Simulation summary

Q: What does DFT-r2SCAN give for Fe₆Ga₂Al (C2/m)?
A: The elastic constant (C11) is 280 GPa, the elastic constant (C12) is 74.6 GPa, the elastic constant (C13) is 109 GPa, the elastic constant (C22) is 307 GPa, the elastic constant (C23) is 73.2 GPa and the elastic constant (C33) is 306 GPa.

Q: What does r2SCAN+U+rVV10 give for Rb₃Mg₂MnCl₉ (P3̄m1)?
A: The Curie Weiss temperature is -8.9 K.

Q: What does r2SCAN+U give for BaMoO₃ (Cm)?
A: The energy of formation is -2.54 eV/atom.
In experiments on BaMoO3 (Pm-3m), the formation enthalpy is -1227 kJ/mol (at 298 K, by bomb calorimetry and emf).

Q: What does DFT-r2SCAN give for filled skutterudite BaRu₄P₁₂?
A: The plasma energy is 1.7 eV, the root mean square Fermi speed is 0.31 ×10⁶ m/s, the coupling weighted logarithmic mean phonon energy is 28 meV, the coupling weighted root mean square phonon energy is 33 meV, the lambda times mean square phonon energy is 260 meV² and the phonon energy below which half of lambda lies is 36 meV.

Q: What does DFT-r2SCAN give for LuCoGa₅ (P4/mmm)?
A: The interband ε2 (0.5 eV) is 36, the interband ε2 (0.75 eV) is 34, the interband ε2 (1 eV) is 28, the interband ε2 (1.25 eV) is 24, the interband ε2 (1.5 eV) is 23 and the interband ε2 (2 eV) is 22.

Task: estimate the DFT-r2SCAN result for HfTiRu (Imma).
Answer: reflectance (450 nm) 54 %, reflectance (550 nm) 56 %, reflectance (633 nm) 58 % and reflectance (650 nm) 58 %

Task: estimate the DFT-r2SCAN result for MgGeF6 (R-3) (at 300 K).
Answer: cubic forces at classical thermal displacements percent of harmonic 16, four phonon percent of heat carrying phonons scattering 12 and tunnelling percent of conductivity 4

Task: estimate the DFT-r2SCAN result for NbMn₄Ga (F4̄3m).
Answer: field gradient Vzz (Nb) -2.61 ×10²¹ V/m², field gradient's asymmetry (Nb) 0.00, quadrupole coupling size (Nb) 20.2 MHz, highest NQR line (Nb) 3.36 MHz, field gradient Vzz (Mn) -3.88 ×10²¹ V/m² and field gradient's asymmetry (Mn) 0.73

Task: estimate the DFT-PBEsol result for TiNbCu₂Si₄ (P4mm).
Answer: lowest optical phonon at the zone centre (negative if imaginary) 143.3 cm⁻¹, resistivity from phonons at 300 K (in the basal plane) 14.23 μΩ cm, resistivity from phonons at 300 K (along c) 61.07 μΩ cm, electron-phonon coupling constant λ 0.142 and electrons' mean free path at 300 K 17.35 nm

Task: estimate the r2SCAN+rVV10 result for Fe₂NbS₃ (P2₁/m).
Answer: net moment 0.83 μB/atom

Task: estimate the DFT-r2SCAN result for the (022̄1) facet of Ta₂Fe₃Ge (R3̄m).
Answer: surface energy 2.66 J/m2

Task: estimate the r2SCAN+U result for NiSiF₆ (R3̄).
Answer: elastic constant (C15) -15.5 GPa